DFT results

PET-MAD-S 1.6+D3(BJ) (machine-learned potential) predicts that Ca3PCl3 (space group No. 221) (+3% biaxial strain in the (001) plane) has a total energy per atom referenced to zero strain of 14.95 meV per atom and an average in-plane stress (tensile positive) of 2.853 GPa. LDA gives rock-salt ScSb (at 1.5 GPa) an average volume per atom of 23.1 A^3/atom. Experimentally, ScSb (Fm-3m) at ambient pressure has a volume of 25.05 Å³/atom (diffraction). r2SCAN predicts that Li10Mn8Ni9Ge9 (space group I-4m2) has a magnetic moment of 0.89 Bohr magnetons per atom. PBEsol gives NaIr2Si2 (space group No. 139) a density of 9.54 g cm⁻³ and an electronic density of states at the Fermi level N(EF) of 0.48 per eV per atom. r2SCAN gives RaAu (space group No. 221) a lowest of the three principal plasma energies of 5.41 eV, a flat-surface absorptance averaged over the solar spectrum of 45 %, a −Re(ε)/Im(ε) at a wavelength of 633 nm of 0.62, a reflectivity at 633 nm of 57 %, a T_vis (daylight, 10 nm thick film) of 62 % and a difference in reflectivity between polarization directions at a wavelength of 633 nm of 0 points. rev-vdW-DF2 gives Na2AsS2Cl (space group No. 7) a density of 2.65 g cm⁻³ and a formation energy with respect to competing phases of 21 meV per atom. r2SCAN predicts that rock-salt LaO (space group No. 225) has a ΔHf of -3.06 eV/atom. GFN1-xTB (tight binding) predicts that Ga3P2As (space group No. 8) (Cm order) has an average volume per atom of 22.9 A^3/atom. r2SCAN predicts that KPtP (space group P63/mmc) has a density of 6.15 g cm⁻³, a formation energy with respect to competing phases of 135 meV per atom, an E_coh of 3.93 eV/atom and an electronic density of states at the Fermi level N(EF) of 0.74 per eV per atom. r2SCAN gives MnP (space group No. 194) a density of 5.06 g cm⁻³, a formation energy with respect to competing phases of -53 meV per atom, an E_coh of 3.86 eV/atom and an electronic density of states at the Fermi level N(EF) of 0.52 per eV per atom. As measured, MnP (Pnma) has a density of 5.776 g/cm³ (X-ray). vdW-DF-cx predicts that calcite LuBO3 has a CBM effective mass of 0.46 m_e. PBEsol gives CaF2 (space group No. 225) an average volume per atom of 13.3 A^3/atom. Experiment gives it a volume of 13.50 Å³/atom (100 K, diffraction). r2SCAN predicts that NaGeNbO5 (space group No. 9) has a theoretical direct gap Eg^dir of 3.69 eV. r2SCAN+rVV10 gives CrVF6 (space group No. 148) a maximum local magnetic moment of 2.43 μB and a saturation magnetization of 0.63 T. r2SCAN predicts that ZrAs (space group Fm-3m) has a resistivity ρ at 300 K of 41.1 μΩ·cm. When ZrAs (P63/mmc) is measured, the resistivity is 393 μΩ cm (powder, 300 K, four-lead). PBE gives L21 Ti2FeAl a density of 4.99 g cm⁻³, a formation energy with respect to competing phases of 141 meV per atom, an E_coh of 5.00 eV/atom and an electronic density of states at the Fermi level N(EF) of 1.23 per eV per atom. SevenNet-l3i5 (machine-learned potential) predicts that Ta3VC4 (space group No. 65) has a lowest zone-centre optic mode frequency (negative when imaginary) of 80.96 cm-1. r2SCAN predicts that MnNb4N5 (space group No. 8) has a maximum local magnetic moment of 3.36 μB, a saturation magnetization of 0.00 T, a magnitude of the spin polarisation P at the Fermi energy of 0.0 % and an energetic preference for ferromagnetism over the lowest-lying alternative ordering of -69 meV per magnetic atom. rVV10 gives Na (space group No. 229) (-0.5% biaxial strain in the (110) plane) an average volume per atom of 34.6 A^3/atom. As measured, unstrained Na (Im-3m) has a volume of 37.98 Å³/atom (78 K, diffraction). DD-r2SCANH with spin-orbit coupling gives AcI3 (space group No. 176) a theoretical bandgap of 4.11 eV. r2SCAN+rVV10 predicts that CsNaBC3 (space group No. 166) has a density of 1.78 g cm⁻³, an E_coh of 5.19 eV/atom and an electronic density of states at the Fermi level N(EF) of 0.47 per eV per atom. r2SCAN gives Hf2CO (space group R-3m) (remark: doubtful: it includes the strain energy of another functional's geometry) a ΔHf of -1.92 eV/atom. r2SCAN gives CaLa3N (space group No. 221) a density of 5.26 g cm⁻³, a formation energy with respect to competing phases of 95 meV per atom, an E_coh of 4.26 eV/atom and an electronic density of states at the Fermi level N(EF) of 1.15 per eV per atom. PET-MAD-S 1.6 (machine-learned potential) predicts that KNa2Sb (space group Fm-3m) (at 6 GPa) has a mean phonon thermal conductivity κph at a temperature of 300 K of 4.962 W/m-K and a κl,avg (300 K, no isotope scattering) of 4.989 W/m-K.